Calculated properties

| Crystal | Space group | System | Functional | Remark | Result | measured |
|---|---|---|---|---|---|---|
| 15R-zinc(II) sulfide | - | [0001] axis strained uniaxially by -0.75% | HSE06 | - | volume 19.9 Å³ per atom | unstrained ZnS (15-layer polytype, R3m): volume 19.85 Å³/atom (diffraction) |
| orthorhombic Sr₂Si₅N₈ | Pmn2₁, No. 31 | structure from r2SCAN relaxation | r2SCAN with independent particles and HSE06's gap, where absorption reaches 1 per μm | - | computed optical gap 4.71 eV | optical gap 4.4 eV (approximate, reflection spectrum) |
| Sr3Sc4O9 | R3 | - | MACE-MPA-0 (machine-learned potential) | - | shear modulus (Hill average) 59.11 GPa; Young's modulus (Hill average) 152.4 GPa; elastic constant C11 228.1 GPa; elastic constant C12 91.17 GPa; elastic constant C13 48.28 GPa; elastic constant C33 255.4 GPa | - |
| K2UO4 | I4/mmm | +3% biaxial strain in the (100) plane, other dimensions held | r2SCAN | - | lowest optical phonon at the zone centre (negative if imaginary) 86.95 cm⁻¹; mean electronic relative permittivity 3.471; long-wavelength refractive index (mean over directions) 1.863 | - |
| fcc Ag (111) on a monoclinic Lu₂WO₆ (100) substrate | - | - | r2SCAN+rVV10 | this method failed a lab check: work of separation | work of separation 0.770 J/m² | - |
| monoclinic La₃V₂O₈(AsO₄) | C2/c, No. 15 | - | r2SCAN | - | volume 13.4 Å³ per atom | - |
| Sn₀.₆₂₅Ge₀.₃₇₅Se | Pnma, No. 62 | randomly mixed alloy | HSE06 | - | computed band gap with spin-orbit coupling 1.16 eV; computed least direct gap 1.56 eV; computed gap bowing 0.16 eV | - |
| orthorhombic Ba₂Ni₃Ga₅ | Ibam, No. 72 | - | r2SCAN | - | reflectance (450 nm) 45 %; reflectance (550 nm) 50 %; reflectance (633 nm) 56 %; reflectance (650 nm) 57 % | - |
| non-crystalline SiN₁.₃₃₃ | - | Cl-on-N substitution (Cl_N), site average | HSE06 | this method failed its lab check in oxides; a learned potential made the glass | transition level above valence band (+2/+1) 2.09 eV; transition level below conduction band (+2/+1) 2.12 eV; transition level above valence band (+1/0) 1.02 eV; transition level below conduction band (+1/0) 3.19 eV; transition level above valence band (+2/0) 1.55 eV; transition level below conduction band (+2/0) 2.66 eV | - |
| orthorhombic Mg₂Pd₂Al | Immm, No. 71 | [001] axis strained uniaxially by +1% | PBEsol | - | lowest optical phonon at the zone centre (negative if imaginary) 84.96 cm⁻¹ | - |
| CsCr(CO3)2 | R-3 | - | r2SCAN+U | - | rms displacement at 298 K (O, c) 0.124 Å; rms displacement at 298 K (O, perpendicular to c) 0.087 Å | - |
| tetragonal Au₅As | P4/mmm, No. 123 | - | r2SCAN | - | plasma frequency 7.25 eV; rms Fermi velocity 11.3 ×10⁵ m/s; resistivity times mean free path 11.1 ×10⁻¹⁶ Ω m²; lowest plasma frequency 7.09 eV; highest plasma frequency 7.56 eV; resistivity times mean free path along best axis 11.0 ×10⁻¹⁶ Ω m² | - |
| Ni2Ge | Pnma | - | r2SCAN | - | shear modulus 48 GPa; Young's modulus 133 GPa | - |
| hexagonal Hf₂CrB₆ | P6/mmm, No. 191 | - | PBEsol | - | energy of formation -0.78 eV per atom | - |
| monoclinic SnGe₂ | C2/m, No. 12 | - | r2SCAN | - | density of states within about 0.2 eV of the Fermi level 0.020 states/eV per atom | - |
| tetragonal Zr₃Pd₂Zn | P4mm, No. 99 | - | r2SCAN | - | width of hyperbolic range 0.00 eV; mean interband ε2 from 800 to 2500 nm 47 | - |
| Pnma SrIn2O4(100) on Cm ScAl3N4(010) [wurtzite (11-20)] | - | - | r2SCAN+rVV10 | - | work of separation 2.21 J/m²; shortest distance across 1.79 Å; interface dipole 0.319 eV | - |
| Hf2ZrNi2Pd2P4 | Pm | - | r2SCAN | - | absorption of a small sphere in water (400 to 700 nm) 13 μm²/μm³; absorption of a small sphere in water (700 to 1350 nm) 3.8 μm²/μm³ | - |
| monoclinic Ca₂NpVO₆ | P2₁/c, No. 14 | - | HSE06 | - | computed least direct gap 2.09 eV | - |
| orthorhombic RbCdMoF₆ | Imma, No. 74 | - | r2SCAN+U | - | energy above hull 44 meV/atom; density 4.03 g/cm³ | - |
| CsHoMnCl6 | P312 | - | r2SCAN+U+rVV10 | - | volume 33.1 Å³ per atom | - |
| tetragonal TiNi₅Cu₂ | I4/mmm, No. 139 | (100) surface, slab thickness = 5.4 Å | r2SCAN | - | work function 4.77 eV | - |
| trigonal Cs₄Au₆S₅ | P31m, No. 157 | - | r2SCAN and r2SCAN+rVV10 | - | refractive indices for light polarised (across c) 2.172; refractive indices for light polarised (along c) 1.936 | - |
| K6O(AsO4)Cl | F-43m | - | r2SCAN shifted to the HSE06 gap | - | refractive index at long wavelengths 1.56; electronic permittivity 2.42; refractive index at 589 nm 1.59; Abbe number 22; onset of direct absorption at 1 per μm 3.11 eV; computed onset above band gap 0.07 eV | - |